Calculated properties

Ni2Pt4RuMnFe4 (space group No. 99)
functional: PBEsol+DMFT
calculated E_g: 0.00 eV

tetragonal BaNi2As2 (space group I4/mmm)
functional: AM05
calculated E_g: 0.00 eV
experiment: band gap 0 eV (metallic, no gap)